First-principles data

Na2TiO3 in C2/c; G0W0 from r2SCAN; least direct gap by G0W0 from r2SCAN: 5.66 eV; excess of the least direct gap over the band gap by G0W0 from r2SCAN: 0.06 eV
Ac2O3 in P-3m1; G0W0 from r2SCAN; least direct gap by G0W0 from r2SCAN: 5.50 eV; excess of the least direct gap over the band gap by G0W0 from r2SCAN: 0.26 eV
thallium antimony disulfide in Pm, start: r²SCAN; G0W0 from r2SCAN; least direct gap by G0W0 from r2SCAN: 1.26 eV; excess of the least direct gap over the band gap by G0W0 from r2SCAN: 0.13 eV; vs observed: TlSbS2 (P-1): smallest direct gap = 1.69 eV (300 K, reflectivity)
calciotantite (CaTa4O11), start: r²SCAN; G0W0 from r2SCAN; least direct gap by G0W0 from r2SCAN: 5.57 eV; excess of the least direct gap over the band gap by G0W0 from r2SCAN: 0.10 eV; vs observed: band gap = 4.4 eV (powder)
Na2S in P63/mmc, start: r²SCAN; G0W0 from r2SCAN; least direct gap by G0W0 from r2SCAN: 3.87 eV; excess of the least direct gap over the band gap by G0W0 from r2SCAN: 0.00 eV
spinel zinc aluminum sulfide; G0W0 from r2SCAN; least direct gap by G0W0 from r2SCAN: 4.01 eV; excess of the least direct gap over the band gap by G0W0 from r2SCAN: 0.03 eV
Ne2MoS2 in P-3m1; G0W0 from r2SCAN; least direct gap by G0W0 from r2SCAN: 1.93 eV
2H-PbI2 in P-3m1, start: r²SCAN; G0W0 from r2SCAN; least direct gap by G0W0 from r2SCAN: 3.46 eV; excess of the least direct gap over the band gap by G0W0 from r2SCAN: 0.00 eV; vs observed: band gap = 2.4 eV